Compound  Symmetry  Case  Theory  Remark  Result  experiment
K₂RbSc₃Te₆  Cm, no. 8  -  DFT-r2SCAN  -  mean atomic volume 33.4 Å3/atom  -
BaInGa₂Ge  Imm2, no. 44  -  DFT-r2SCAN  -  formation energy per atom -0.43 eV/atom  -
Sr₇Hf(BO₃)₆  R3̄, no. 148  gadolinium-for-strontium substitution (Gd_Sr), 3a (0, 0, 0)  r2SCAN with HSE06 band edges  4f levels left out  (1+/0) CTL above the VBM 4.96 eV; (1+/0) CTL below the CBM 1.17 eV  -
Ta₂W  I4/mmm, no. 139  -  RPA@r2SCAN  -  formation energy per atom -0.06 eV/atom  -
V₄Au₂CN  P3̄m1, no. 164  -  r2SCAN+SOC  -  mean atomic volume 12.2 Å3/atom  -
BaTm₂S₄  Pnma, no. 62  -  r2SCAN+rVV10  -  energy separation between the two highest valence bands 0.03 eV  -
LaYMo₂C₃  Cm, no. 8  -  DFT-r2SCAN  -  La 5d projected DOS at the Fermi level (states/eV per La atom) 0.57; La 4f projected DOS at the Fermi level (states/eV per La atom) 0.094; Y 4d projected DOS at the Fermi level (states/eV per Y atom) 0.51; Mo 4d projected DOS at the Fermi level (states/eV per Mo atom) 0.82; C 2p projected DOS at the Fermi level (states/eV per C atom) 0.15  -
Sc₂Co₂₁B₆  Fm3̄m, no. 225  -  r2SCAN + SOC  -  orbital magnetic moment of scandium with spins along the a axis -0.007 μ_B  -
Ba₃Mo₂O₉  R3̄c, no. 167  -  derived from HSE06, and from the study of self-trapping (r2SCAN, with the carrier's self-interaction removed), with any spin-orbit correction  -  calculated E_g (incl. any SOC shift) − STH level depth 2.09 eV  -
Mn₇Al₁₂  P1̄, no. 2  -  DFT-r2SCAN  -  compression modulus 96 GPa  -
Fe₂RhAl₄  P2/m, no. 10  -  DFT-r2SCAN  -  elastic tensor component C44 62.1 GPa; elastic tensor component C55 92.0 GPa; elastic tensor component C66 60.9 GPa; elastic tensor component C15 -11.2 GPa; elastic tensor component C25 18.5 GPa; elastic tensor component C35 -3.1 GPa  -
TiCu₂Al  Fm3̄m, no. 225  [110] axis strained uniaxially by -1.5%  PET-OMat-S (machine-learned potential)  -  lowest q = 0 optical phonon frequency ν_opt (minus sign if imaginary) 139.3 cm^-1  -
Hf₆CrAl₂  P6̄2m, no. 189  -  DFT-r2SCAN  -  D(E_F) 0.75 per eV per atom  -
Cs₄Y₃ScSe₈  R3̄m, no. 166  -  r2SCAN+rVV10  -  Y-site V_zz 1.79 ×10²¹ V/m²; Y-site field-gradient asymmetry parameter 0.24; Sc-site V_zz 0.33 ×10²¹ V/m²; Sc-site field-gradient asymmetry parameter 0.00; absolute value of the nuclear quadrupole coupling constant of scandium 1.73 MHz; highest Sc NQR frequency 0.372 MHz  -
larnite (Ca₂SiO₄)  -  -  derived from diffusion Monte Carlo on cohesion (with LDA's fixed nodes) and from the RPA on formation and cohesion (on r2SCAN's orbitals)  -  RPA underestimate of E_coh 0.28 eV/atom  -
EuC2O2N2  R3c  -  DFT-r2SCAN  -  Eu-site V_zz -16.7 ×10²¹ V/m²; Eu-site field-gradient asymmetry parameter 0.51; absolute value of the nuclear quadrupole coupling constant of europium 366 MHz; highest Eu NQR frequency 105 MHz  -
Zr₂Pt₂GaBi  I4̄2d, no. 122  -  DFT-r2SCAN  -  pressure dependence ∂ν_i/∂P of the highest-frequency vibration 2.6 cm-1/GPa; mode gamma of the highest-energy phonon 1.55; minimum phonon Gruneisen parameter with a low-frequency cutoff of 50 cm-1 1.3; incompressibility 136 GPa  -
HfNb₂RuN₄  P3m1, no. 156  -  DFT (LDA)  -  mean atomic volume 10.7 Å3/atom  -
Ta₂Co₂AlSb  I4̄2d, no. 122  electron carriers  r2SCAN + SOC  The undoped crystal's own electrons and holes change the coefficient by 10 μV/K or more up to 10¹⁸ per cm³ at 900 K, and the second set's often at heavier doping and lower temperature too. Those values hang on the gap, and on giving electrons and holes the same relaxation time. HSE06 gives these bands a gap of 1.31 eV  Seebeck coefficient S at T = 600 K and doping concentration 1e+18 cm⁻³ -691 μV K⁻¹; Seebeck coefficient S at T = 600 K and doping concentration 1e+19 cm⁻³ -494 μV K⁻¹; Seebeck coefficient S at T = 600 K and doping concentration 1e+20 cm⁻³ -300 μV K⁻¹; Seebeck coefficient S at T = 600 K and doping concentration 1e+21 cm⁻³ -136 μV K⁻¹  -
D03 Fe₃Ge  -  -  WC  -  total magnetic moment per atom 1.39 μB per atom  saturation moment per atom = 1.323 μB (saturation magnetisation)
V  Im-3m  -  DFT-HSE06  -  mean density of states in a window of roughly ±0.4 eV centred on E_F 1.272 states/eV per atom  -
Ca(001)/MgO(001) interface  -  -  r2SCAN+rVV10 with HSE06 band edges  -  n-type SBH 2.17 eV  -
TiPt₅  Cmmm, no. 65  (100) slab, film 7.7 angstroms in thickness  DFT-HSE06  -  work function Φ 5.11 eV  -
SrNiF6  R-3  -  r2SCAN+U  -  m* of holes parallel to the (001) plane 9.7 m0; effective hole mass along the crystallographic c axis 4.6 m0  -
hexagonal La2O3  P-3m1  -2% uniaxial strain along [11-20]  DFT-PBEsol  -  mean atomic volume 15.9 Å3/atom  unstrained La2O3 (Ia-3): volume = 18.62 Å³/atom (diffraction)
tetragonal perovskite SrHfO₃  -  nitrogen-for-oxygen substitution (N_O), 4a (0, 0, 0.25)  r2SCAN with HSE06 band edges  The perfect crystal gains by a distortion that a defect or a carrier set off in another calculation, so it is probably unstable at 0 K, and these numbers are for the undistorted form  ZPL position for electron capture by a center of charge 0 3.69 eV; reorganization energy for electron capture by the q = 0 defect 1.29 eV; average vibrational quantum for electron capture by a centre of charge 0 49 meV; lower bound to the Huang-Rhys S factor for electron capture at a centre in charge state 0 26.3; emission peak energy for radiative electron capture in charge state 0 2.40 eV  -
Ca₃Ag₂Ga  P4/mmm, no. 123  -  DFT-r2SCAN  -  mean density of states in a window of roughly ±0.2 eV centred on E_F 0.570 states/eV per atom  -
gray As  -  +2.4% biaxial strain parallel to (0001), zero out-of-plane strain  r2SCAN+D3(BJ)  -  lowest q = 0 optical phonon frequency ν_opt (minus sign if imaginary) 172.6 cm^-1  -
Ca₂ZnSbN  P4/mmm, no. 123  -  DFT-r2SCAN  -  Fermi-level DOS including spin-orbit effects 0.09 per eV per atom  -
glassy Ga–Al–Sn–O (25.7 at.% Ga, 11.5 at.% Al, 2.4 at.% Sn and 60.5 at.% O)  -  -  r2SCAN+rVV10  a learned potential made the glass; this method failed its lab check; its conductivities tend to be low  Allen–Feldman thermal conductivity κ_AF at T = 100 K 0.479 W/m·K; Allen–Feldman thermal conductivity κ_AF at T = 150 K 0.671 W/m·K; Allen–Feldman thermal conductivity κ_AF at T = 200 K 0.806 W/m·K; Allen–Feldman thermal conductivity κ_AF at T = 250 K 0.902 W/m·K; Allen–Feldman thermal conductivity κ_AF at T = 400 K 1.06 W/m·K; Allen–Feldman thermal conductivity κ_AF at T = 500 K 1.11 W/m·K  -
ZrNbGa₂Sb₂  P4mm, no. 99  -  DFT-r2SCAN  -  crystal density 7.663 g/cc; average nearest-neighbour interatomic distance 2.808 Å; unit cell dimension a 3.794 Å; unit-cell parameter c 8.539 Å; mean distance between the gallium site and the 8 closest atoms 2.795 Å  -
TiZrCGe  P6̄m2, no. 187  -  MACE-MPA-0 (machine-learned potential)  -  lowest q = 0 optical phonon frequency ν_opt (minus sign if imaginary) 79.03 cm^-1  -